{"formula": "rhombohedral BaNi2(AsO4)2", "sg": "R-3", "xc": "spin-polarised G0W0 from r2SCAN", "lowest empty d level relative to the conduction band minimum (G0W0 on top of r²SCAN) [eV]": 0.48}
{"formula": "rhombohedral MgNiO2", "sg": "R-3m", "case": "-2.4% biaxial strain in the (0001) plane", "xc": "MACE-MPA-0 (machine-learned potential)", "strain energy per atom [meV atom⁻¹]": 13.33, "mean biaxial stress (tension positive) [GPa]": -9.368}
{"formula": "B1 scandium phosphide", "xc": "GGA-PBE", "atomic volume [Å^3/atom]": 18.7, "lab value": "volume = 18.74 Å³/atom (diffraction)"}
{"formula": "monoclinic InTaS2Se2(001) surface", "sg": "P21/c", "case": "6.3 Å film", "xc": "GGA-PBEsol", "average nearest-neighbor distance [Å]": 2.405, "extent of the slab's atomic coordinates along the surface normal [Å]": 5.923, "shortest nearest-neighbor distance [Å]": 2.296}
{"formula": "rhombohedral NaTlO2", "sg": "R-3m", "case": "-1% biaxial strain in the (0001) plane", "xc": "PBEsol+D3(BJ)", "strain energy per atom [meV atom⁻¹]": 1.740, "mean biaxial stress (tension positive) [GPa]": -2.160}
{"formula": "orthorhombic NaBiMn2O6", "sg": "Ima2", "xc": "GGA-PBE", "magnetic moment [μ_B/atom]": 0.00}
{"formula": "tetragonal osmium disulfide", "sg": "P42/mnm", "xc": "r²SCAN", "electronic DOS in a window of about ±0.2 eV centered on the Fermi energy [states/eV per atom]": 0.255}
{"formula": "hexagonal Sr3BiCuSnTe6", "sg": "P63", "xc": "r²SCAN", "computed band gap [eV]": 1.34}
{"formula": "15R-silicon carbide", "xc": "LDA", "remark": "doubtful: it includes the strain energy of another functional's geometry", "energy relative to zinc blende [meV atom⁻¹]": -1.07}
{"formula": "α-sodium cobalt oxide", "case": "+1% biaxial strain in the (0001) plane", "xc": "LDA", "strain energy per atom [meV atom⁻¹]": 2.232, "mean biaxial stress (tension positive) [GPa]": 3.975}
{"formula": "trigonal YScN2", "sg": "P3m1", "xc": "GGA-PBEsol", "Debye temperature from elastic wave velocities [K]": 457.6}
{"formula": "zinc-blende ZnSe", "sg": "F-43m", "case": "-2% biaxial strain in the (111) plane", "xc": "Stillinger-Weber (force field)", "lowest ω_opt(Γ) (< 0 if imaginary) [1/cm]": 343.3}
{"formula": "trigonal HfNbCS2", "sg": "P3m1", "xc": "optB86b-vdW", "magnetic moment [μ_B/atom]": 0.00}
{"formula": "tetragonal Bi2Pd", "case": "-3.6% uniaxial strain along [110]", "xc": "optB88-vdW", "remark": "doubtful", "strain energy per atom [meV atom⁻¹]": 5.142}
{"formula": "hexagonal KZnAs", "sg": "P63/mmc", "case": "+0.5% uniaxial strain along [0001]", "xc": "GGA-PBEsol", "computed band gap [eV]": 0.37}
{"formula": "cubic Pa6Rh16Si7", "sg": "Fm-3m", "xc": "r²SCAN", "ρ [g/cm3]": 11.59, "energy relative to competing phases [meV atom⁻¹]": 28, "E_coh [eV atom⁻¹]": 6.43, "DOS(E_F) [per eV per atom]": 0.66}
{"formula": "hcp scandium", "xc": "GGA-PBEsol", "elastic tensor component C13 [GPa]": 29.97, "elastic tensor component C33 [GPa]": 106.2, "elastic tensor component C44 [GPa]": 32.44, "Voigt-Reuss-Hill Poisson ratio ν_VRH": 0.251, "v_L (polycrystal) [km s⁻¹]": 5.720, "polycrystalline transverse sound velocity [km s⁻¹]": 3.299, "lab value": "C13 = 29.4 GPa (295 K, measured values compiled by Hearmon), C33 = 107 GPa (295 K, measured values compiled by Hearmon), C44 = 27.7 GPa (single crystal), Poisson's ratio = 0.27 (polycrystal, 298 K), longitudinal speed of sound = 5.57 km/s, transverse speed of sound = 3.07 km/s (polycrystal, transducer transit time)"}
{"formula": "tetragonal hafnium orthosilicate", "sg": "I41/amd", "xc": "GGA-PBEsol", "computed band gap [eV]": 5.38, "lab value": "HfSiO4 (amorphous): band gap = 6.0 eV"}
{"formula": "hexagonal germanium oxide(0001) surface", "case": "5.7 Å film", "xc": "HSE", "computed direct band gap [eV]": 3.571, "lab value": "bulk GeO2 (hexagonal, quartz type, P3121): band gap = 6.6 eV"}
{"formula": "LiAlO2", "sg": "I41/amd", "xc": "HSE", "computed E_g (direct) [eV]": 8.32}
{"formula": "trigonal CdGe5Te6", "sg": "P3m1", "xc": "r2SCAN+rVV10", "atomic volume [Å^3/atom]": 28.2}
{"formula": "rhombohedral molybdenum dinitride(0001) surface", "sg": "R3m", "xc": "r²SCAN", "specific surface energy [J m-2]": 0.08}
{"formula": "tetragonal ordered Ti0.5Hf0.5C", "sg": "I41/amd", "xc": "GGA-PBEsol", "resistivity ρ at 300 K [uOhm cm]": 17.2}
{"formula": "trigonal AuAg2Sn", "sg": "P3m1", "xc": "GGA-PBEsol", "lowest ω_opt(Γ) (< 0 if imaginary) [1/cm]": 39.31}